D019 Ni₃In, uniaxial [11̄00] strain of -2.4%, laterally clamped / PBEsol+DMFT / calculated Eg 0.00 eV; vs experiment: unstrained Ni3In (P63/mmc): band gap = 0 eV (a metal, no gap)